Computed values

## Fe4Rh2GaSi in P-4m2
r2SCAN results
average volume per atom: 12 Å^3/atom

## orthorhombic Zr4TaWAu2 in Pmma, 2/2 superlattice
SevenNet-l3i5 (machine-learned potential) results
average volume per atom: 20 Å^3/atom

## α-Ga4GeO8 in C2/m
r2SCAN results
average volume per atom: 11 Å^3/atom
lab value: volume = 10.84 Å³/atom (diffraction)

## Be2AlNbO6 in R-3
r2SCAN results
average volume per atom: 9 Å^3/atom

## ZrSe2Br2 in C2/m
r2SCAN+rVV10 results
average volume per atom: 28 Å^3/atom

## hexagonal La3AlCrS7 in P6_3
r2SCAN results
average volume per atom: 23 Å^3/atom

## Al4PAs2Sb in P-4m2
TPSS results
average volume per atom: 24 Å^3/atom

## CdxZn1−xGeAs2 (x = 0.5) in I-42d, random-alloy phase
r2SCAN+rVV10 results
average volume per atom: 24 Å^3/atom